DFT results

compound & symmetry & system & theory & remark & result & observed \\
\hline
Ti5NbGa4 & P4/mmm, No. 123 & - & r²SCAN & - & real part of the dielectric function at 633 nm -2.0; ε″(633 nm) 24 & - \\
Sn6NbOF15 & Cc, No. 9 & - & HSE06 & - & computed band-gap energy 3.95 eV & - \\
Li5AlS4 & P21/m, No. 11 & - & r²SCAN & - & electron density-of-states effective mass 0.61 m_e; CB effective density of states at 300 K 1.2e+19 cm^-3; CB1–CB2 separation 0.44 eV; hole effective mass mp* 1.0 m_e; valence band DOS mass 2.0 m_e; effective density of states at the valence band edge at 300 K 7.3e+19 cm^-3 & - \\
Pd9ZnSb2 & P4/mmm, No. 123 & - & r²SCAN & - & CIELAB lightness 84; a* (CIELAB colour) -2; b* value 0.00; CIE 1976 a,b chroma 2 & - \\
Rb2GdLuO4 & P2/m, No. 10 & - & r²SCAN+U ΔSCF, scaled to measurement & - & estimated E_abs (Ce³⁺, lowest 4f→5d) 2.20 eV & - \\
Cu2ZrS3 & C2/m, No. 12 & - & r²SCAN+SOC & - & VB spin splitting 0.00 meV; spin-splitting parameter α of the valence band 0.00 eV Å; SOC-induced conduction-band spin splitting 0.00 meV; conduction-band spin-splitting coefficient α 0.00 eV Å & - \\
PdAuAl4 & P4/mmm, No. 123 & - & r²SCAN & - & CIELAB lightness 89; a* (CIELAB colour) -2; b* value 60; CIE 1976 a,b chroma 60 & - \\
CaRuF6 & R-3, No. 148 & - & r²SCAN & - & phonon cutoff frequency 676 cm⁻¹; ωLO,max at Γ 676 cm⁻¹; average phonon wavenumber 277 cm⁻¹; Debye temperature from the mean phonon frequency 531 K; largest phonon band gap 110 cm⁻¹; zero-point vibrational energy 51.4 meV atom⁻¹ & - \\
D022 VAl3 & - & [100] axis strained uniaxially by +0.8% & r²SCAN & without LO-TO splitting & highest phonon wavenumber at q = 0 (without LO–TO splitting) 397 cm⁻¹ & - \\
Y3Au2Zn3 & Cmcm, No. 63 & - & r²SCAN & - & average Y Bader charge 1.67 e; average Au Bader charge -1.62 e; average Zn Bader charge -0.59 e & - \\
ScAg3GaBi3 & Pm & - & r²SCAN+rVV10 & - & volume 24.0 Å3/atom & - \\
Sr2Cu2ZrS5 & C2/m, No. 12 & - & r²SCAN & - & hull distance 0.0 meV atom⁻¹; atomization energy per atom 4.83 eV atom⁻¹; mass per unit volume 4.44 g/cm^3 & - \\
a-S-As-Ge (31 at.% As and 31 at.% Ge, balance S) & - & - & r²SCAN+rVV10 & a learned potential made the glass & mean Born effective charge of arsenic 0.04 e; mean Born effective charge of germanium 2.18 e; mean Born effective charge of sulfur -1.82 e & - \\
2H-SiC & - & [11-20] axis strained uniaxially by -0.5% & PBEsol & without LO-TO splitting & highest phonon wavenumber at q = 0 (without LO–TO splitting) 831 cm⁻¹ & unstrained SiC (3C (zinc blende), F-43m): highest zone-centre phonon 797.5 cm⁻¹ (292 K, FTIR reflectance) \\
Sc4SnBiO & Cmcm, No. 63 & - & r²SCAN & - & mean Bader atomic volume of scandium 12.7 Å3; mean Bader atomic volume of tin 40.3 Å3; mean Bader atomic volume of bismuth 40.4 Å3; mean Bader atomic volume of oxygen 12.8 Å3 & - \\
MnRh2Ir5 & I4/mmm, No. 139 & - & r²SCAN & - & average interband contribution to Im(ε) in the 800–2500 nm range 97 & - \\
Hf3Mn3Ge2Si & P-62m & - & r²SCAN & - & unsigned on-site spin magnetic moment (Hf, w/ SOC) 0.27 μB; unsigned on-site spin magnetic moment (Mn, w/ SOC) 3.19 μB; net spin moment μS from a spin-orbit calculation 8.14 μB per formula unit & - \\
In5PN2Sb2 & C2/m, No. 12 & - & HISS & doubtful: it relaxed to a cell whose proportions differ from the given one's by over 8% & DOS within ~0.2 eV of EF 0.157 states/eV per atom & - \\
Ca(SCN)2 & C2/c & - & r²SCAN & - & pressure coefficient dω/dp of the highest optical phonon 7.4 cm-1/GPa; Gruneisen parameter of the highest phonon mode 0.11; γ_min for phonon modes with ω ≥ 50 cm-1 -0.14; bulk modulus (K) 30 GPa & - \\
Sr2MgAg2Zn & Ibam, No. 72 & - & r²SCAN & - & density of electronic states at εF 0.62 per eV per atom & - \\
NbS2/single-layer SnSe junction & - & - & r²SCAN+rVV10 & - & unrelaxed work of adhesion 0.486 J/m^2; interfacial spacing 2.961 Å; contact work function 6.270 eV; vacuum level shift on adding the 2D layer -1.357 eV & - \\
Tb3CuSnS7 & P63, No. 173 & Tb vacancy & HSE06 & 4f levels left out & (-2/-3) triple acceptor level above the valence band 1.15 eV; (-2/-3) triple acceptor level below the conduction band 1.41 eV & - \\
C13H9Fe2NO6S & P-1 & - & r²SCAN+rVV10 & - & S NQCC (absolute value) 24.8 MHz; position of the highest-frequency peak in the sulfur NQR spectrum 13.5 MHz & - \\
Sr2Au3Ga4Sb & P-4m2, No. 115 & - & r²SCAN & - & unscreened intraband plasma energy 4.28 eV; lowest bare plasma energy over all polarisations 2.65 eV; lowest-energy plasmon 12.41 eV; plasmonic quality factor −ε1/ε2 at 633 nm 0.34; opaque-surface solar absorptance α_sol 36 %; luminous transmittance T_lum for a 10 nm thin film 28 % & - \\